Calculated properties

Ba1 F1 Mn1 Sb1 in R-3m, #166; DFT-PBE; largest atomic moment: 3.86 μB; magnetisation: 0.00 T; lead of parallel spins over the best other order: -309.3 meV per magnetic atom; vs lab value: Ba1 F1 Mn1 Sb1 (tetragonal ZrCuSiAs-type, P4/nmm): ordered moment 3.66 μB (for Mn, 4 K, neutron powder diffraction)
Mn1 O4 Sb1 in I41md, #109; r²SCAN+rVV10; largest atomic moment: 3.41 μB; magnetisation: 0.71 T; lead of parallel spins over the best other order: 53 meV per magnetic atom
Cr2 S3 in Pnma, #62; DFT-r2SCAN; largest atomic moment: 2.76 μB; magnetisation: 0.00 T; lead of parallel spins over the best other order: -10 meV per magnetic atom; vs lab value: Cr2 S3 (β, R-3): ordered moment 1.72 μB (for Cr, 4.2 K, Cr I site)
Mo1 Ni1 in Pm-3m, #221, on the lattice of WMo; optB88-vdW; density of states within about 0.2 eV of the Fermi level: 2.020 states/eV per atom; largest spin moment on one atom: 0.000 μB
Cl1 P8 in C2/m, #12; r²SCAN+rVV10; formation energy: -0.11 eV/atom
K1 Na1 O1 in P-62m, #189; DFT-r2SCAN; volume: 15.9 Å³/atom
LuCuZnS3 in R3m; DFT-HSE06; computed least direct gap: 2.84 eV
TlF in Pbcm; DFT-HSE06; computed least direct gap: 3.84 eV
Pt5SSe5Te4 in P3m1; DFT (LDA); computed band gap: 0.00 eV
beta-La; DFT-PBEsol; density: 6.758 g/cm³; mean distance to the nearest neighbour: 3.641 Å; lattice constant a: 5.149 Å; mean distance from the La site to its 12 nearest neighbours: 3.641 Å; vs lab value: density 6.166 g/cm³ (fcc), a = 5.3 Å (fcc, 293 K)
Li14 N6 O3 P2 in P-3, #147; the Bethe-Salpeter equation (on r²SCAN's bands, from G0W0's gap); computed photon energy of the first bright exciton (counted from G0W0's gap): 5.66 eV
O2 Pr1 Sm1 Te1 in P4/nmm, #129, temperature: 300; DFT-r2SCAN; lattice thermal conductivity in its best direction at 300 K by the Boltzmann equation in r2SCAN: 8.18 W/(m K); mean lattice thermal conductivity with one isotope of each element at 300 K by the Boltzmann equation in r2SCAN: 6.41 W/(m K); share of the heat-carrying phonons' scattering that is by four-phonon collisions at 300 K by the Boltzmann equation in r2SCAN: 11 %; free path beyond which half of the heat is carried at 300 K by the Boltzmann equation in r2SCAN: 12.0 nm